DFT results

Task: estimate the r2SCAN meta-GGA result for Ba1 S3 Sn1 (No. 74).
Answer: E_f -1.22 eV/atom

Task: estimate the DFT (PBE) result for Fe1 Li1 O6 Y2 (No. 14).
Answer: density 5.17 g/cm3, energy relative to the most stable decomposition products -38 meV per atom and atomization energy per atom 5.90 eV/atom

As measured, PbTiO3 (P4mm) has an electronic permittivity of 6.25 and a refractive index of 2.75 (tetragonal, at 589 nm).
Task: estimate the DFT (PBE) result for tetragonal perovskite PbTiO3.
Answer: lowest q = 0 optical phonon frequency ν_opt (minus sign if imaginary) 94.93 1/cm, ⟨ε∞⟩ 6.149, isotropically averaged refractive index n(λ → ∞) 2.480 and linear birefringence (e-ray index minus o-ray index) -0.067

As measured, AlN (P63mc) has a surface ionisation energy of 9.5 eV (air-exposed epitaxial film, unchanged after sputter and anneal, synchrotron ARUPS).
Task: estimate the DFT-LDA result for a (0001)-oriented layered hexagonal AlN surface (8.4 Å thick).
Answer: surface IP 5.74 eV

Q: What does GW (G₀W₀@PBE) give for Ga1 In1 N4 Sc2 (No. 25)?
A: The calculated minimum vertical band gap is 2.880 eV.

Experimentally, As1 Ga1 (F-43m) at ambient pressure has a volume of 22.59 Å³/atom (diffraction).
Task: estimate the PET-OMat-S (machine-learned potential) result for As1 Ga1 (pressurized to 3 GPa).
Answer: atomic volume 22.8 Å3/atom

Q: What does HSE06@PBE give for Ba1 Cl2 O2 Zr1 (No. 99)?
A: The calculated bandgap is 3.75 eV.

Task: estimate the DFT-LDA result for tetragonal TiH2 (remark: doubtful).
Answer: ⟨vF⟩ 2.239 10⁵ m/s